First-principles data

Crystal, Symmetry, Functional, R2SCAN gap without the coupling [eV], observed
KCu2IBr2, "P21/m, No. 11", DFT (r2SCAN), 2.38, -
Rb2TeCl4F2, C2/m, DFT (r2SCAN), 3.02, -
La2Pa2O7, "Fd-3m, No. 227", DFT (r2SCAN), 0.43, -
Sr3AsP, "P21/c, No. 14", DFT (r2SCAN), 0.96, -
SbAsO4, "C2/c, No. 15", DFT (r2SCAN), 3.15, -
Na3TlCl6, C2, DFT (r2SCAN), 2.92, -
LaAlTe3, "C2/m, No. 12", DFT (r2SCAN), 1.02, -
LaYGa2O6, "Pmc21, No. 26", DFT (r2SCAN), 4.42, -
Bi3InSe6, P21/m, DFT (r2SCAN), 0.93, "Bi1.5In0.5Se3 (alloy, R-3m): band gap = 0.6 eV (film, optical)"
Rb2KInSb2, "Ibam, No. 72", DFT (r2SCAN), 1.20, -
Cs2MgH4, "I4/mmm, No. 139", DFT (r2SCAN), 3.53, -
In5IBr4, "C2/m, No. 12", DFT (r2SCAN), 1.05, -
Na6SrCl8, "Fm-3m, No. 225", DFT (r2SCAN), 5.99, -
C12H9MnO3S, "P21/m, No. 11", DFT (r2SCAN), 1.94, -
RbGeSbO5, "Pna21, No. 33", DFT (r2SCAN), 3.20, -
LuNbO4, C2/m, DFT (r2SCAN), 3.76, -
Rb2TlRhCl6, "Fm-3m, No. 225", DFT (r2SCAN), 1.87, -
C13H13ClN4O6, "P-1, No. 2", DFT (r2SCAN), 2.48, -
Li5AlSi2O8, "C2, No. 5", DFT (r2SCAN), 5.49, -
C10H13NOS, "P-1, No. 2", DFT (r2SCAN), 3.24, -
K7O2BrCl2, I4/mmm, DFT (r2SCAN), 1.34, -
BaLaAs2S6, "P21/c, No. 14", DFT (r2SCAN), 1.86, -
LaSc3Te6, P21/m, DFT (r2SCAN), 0.24, -
AgBr2Cl, "Cm, No. 8", DFT (r2SCAN), 0.86, -